Calculated properties

According to r2SCAN, WC-type VN (P-6m2) has a lowest zone-centre optic mode frequency (negative when imaginary) of 556.9 cm^-1. According to PBEsol, MgCd2Se3 (Imm2, No. 44) has a lowest zone-centre optic mode frequency (negative when imaginary) of 40.40 cm^-1. At the GFN1-xTB (tight binding) level, HfSi3C4 (P3m1, No. 156) shows a lowest zone-centre optic mode frequency (negative when imaginary) of 64.03 cm^-1. According to MACE-MPA-0+D3(BJ) (machine-learned potential), Hf3Si3N8 (C2, No. 5) has a lowest zone-centre optic mode frequency (negative when imaginary) of 78.02 cm^-1. At the r2SCAN level, TaW3 (Cmmm, No. 65) shows a lowest zone-centre optic mode frequency (negative when imaginary) of 96.40 cm^-1. According to PET-OMat-S (machine-learned potential), TaMoN2 (Pmm2, No. 25) has a lowest zone-centre optic mode frequency (negative when imaginary) of 172.3 cm^-1. According to PBEsol, 3R-CuInO2 has a lowest zone-centre optic mode frequency (negative when imaginary) of 123.5 cm^-1, a directionally averaged lattice thermal conductivity κL at room temperature of 26.51 W/(m K), a lattice contribution to the thermal conductivity normal to the c axis at room temperature of 23.58 W/(m K), a c-axis lattice thermal conductivity at room temperature of 32.36 W/(m K) and a mean κ_lat of the monoisotopic crystal at room temperature of 27.03 W/(m K). At the SevenNet-l3i5 (machine-learned potential) level, rock-salt HfN (Fm-3m) (+3% uniaxial strain along [001], other dimensions held) shows a lowest zone-centre optic mode frequency (negative when imaginary) of 344.0 cm^-1. According to PBEsol, antifluorite Li2O (+1.5% [001]/[110] shear strain) has a lowest zone-centre optic mode frequency (negative when imaginary) of 431.8 cm^-1. According to MACE-MPA-0 (machine-learned potential), In2Ni (I4/mcm, No. 140) has a lowest zone-centre optic mode frequency (negative when imaginary) of 82.09 cm^-1. According to PET-OMAD-S+D3(BJ) (machine-learned potential), KSnP (P63mc) has a lowest zone-centre optic mode frequency (negative when imaginary) of 46.39 cm^-1. According to PBEsol, breithauptite (NiSb) (P63/mmc) has a lowest zone-centre optic mode frequency (negative when imaginary) of 133.3 cm^-1, a basal-plane ρe-ph at room temperature of 8.214 uOhm cm, a phonon contribution to the c-axis resistivity at room temperature of 10.56 uOhm cm, a λep of 0.293 and a conduction-electron mean free path at room temperature of 11.88 nm. According to PBEsol, cubic diamond (C) (-1% biaxial strain parallel to (001)) has a lowest zone-centre optic mode frequency (negative when imaginary) of 1324 cm^-1, an average high-frequency dielectric constant of 5.849, a directionally averaged lattice thermal conductivity κL at room temperature of 2564 W/(m K), a lattice contribution to the thermal conductivity normal to the c axis at room temperature of 2550 W/(m K), a c-axis lattice thermal conductivity at room temperature of 2592 W/(m K) and a mean κ_lat of the monoisotopic crystal at room temperature of 3507 W/(m K). As measured, unstrained C (Fd-3m) has a thermal conductivity of 2200 W/(m K) (300 K). As measured, unstrained C (diamond, Fd-3m) has an electronic permittivity of 5.66 (square of refractive index), a thermal conductivity of 2000 W/(m K) and a thermal conductivity of 2000 W/(m K) (293 K). At the PBE level, LiO3Br (R3m, No. 160) shows a lowest zone-centre optic mode frequency (negative when imaginary) of -95.00 cm^-1. At the SevenNet-0 (machine-learned potential) level, cubic CeO2 (+1% biaxial strain parallel to (001)) shows a lowest zone-centre optic mode frequency (negative when imaginary) of 213.6 cm^-1. According to PET-OMat-S (machine-learned potential), wurtzite ZnS (+1% [0001] uniaxial strain, lateral dimensions fixed) has a lowest zone-centre optic mode frequency (negative when imaginary) of 76.89 cm^-1. According to PET-MAD-S 1.6 (machine-learned potential), GaScAl2N4 (R-3m, No. 166) has a lowest zone-centre optic mode frequency (negative when imaginary) of 129.3 cm^-1. At the PBEsol level, 3C-SiC (F-43m) (+2% uniaxial strain along [110]) shows a lowest zone-centre optic mode frequency (negative when imaginary) of 764.9 cm^-1. At the PBEsol level, Si3GeO8 (C2) shows a lowest zone-centre optic mode frequency (negative when imaginary) of 52.59 cm^-1, an average high-frequency dielectric constant of 2.412 and a static refractive index n(0) averaged over directions of 1.553. At the r2SCAN level, InGaTe2 (I4/mcm, No. 140) (+2.4% biaxial strain parallel to (001)) shows a lowest zone-centre optic mode frequency (negative when imaginary) of -37.53 cm^-1. At the r2SCAN level, GaAlN2 (P4/mmm, No. 123) (-3% [001] uniaxial strain, lateral dimensions fixed) shows a lowest zone-centre optic mode frequency (negative when imaginary) of 252.2 cm^-1. At the EAM (force field) level, L10 AuCu (P4/mmm, No. 123) shows a lowest zone-centre optic mode frequency (negative when imaginary) of 138.5 cm^-1. According to PBEsol, Sb3AlP4 (P-4m2, No. 115) has a lowest zone-centre optic mode frequency (negative when imaginary) of -47.79 cm^-1. According to PBE+D3(BJ), ScCl3 (R-3, No. 148) (+3% biaxial strain parallel to (0001)) has a lowest zone-centre optic mode frequency (negative when imaginary) of 74.86 cm^-1. According to PBE, Al2AsP (R-3m, No. 166) has a lowest zone-centre optic mode frequency (negative when imaginary) of 130.9 cm^-1. At the PBEsol level, K4ZnAs2 (R-3m, No. 166) (+2% biaxial strain in (0001), no Poisson relaxation) shows a lowest zone-centre optic mode frequency (negative when imaginary) of 35.28 cm^-1. According to LDA, IrCu (P4/mmm) has a lowest zone-centre optic mode frequency (negative when imaginary) of 180.2 cm^-1. According to PBEsol, Ta2NbCN2 (Amm2, No. 38) has a lowest zone-centre optic mode frequency (negative when imaginary) of 169.8 cm^-1, a λep of 0.306 and a conduction-electron mean free path at room temperature of 9.350 nm. According to CHGNet 0.3.0 (machine-learned potential), Zn4Se3S (Pm-3m) has a lowest zone-centre optic mode frequency (negative when imaginary) of -104.9 cm^-1. According to PET-MAD-S 1.6 (machine-learned potential), TiRuAgAl (I-4m2, No. 119) has a lowest zone-centre optic mode frequency (negative when imaginary) of 137.1 cm^-1. At the PET-OMat-S (machine-learned potential) level, TiW3Al2C2 (P3m1, No. 156) shows a lowest zone-centre optic mode frequency (negative when imaginary) of 58.14 cm^-1. According to PET-MAD-S 1.6 (machine-learned potential), WRu2Ag (Fm-3m) has a lowest zone-centre optic mode frequency (negative when imaginary) of 90.41 cm^-1.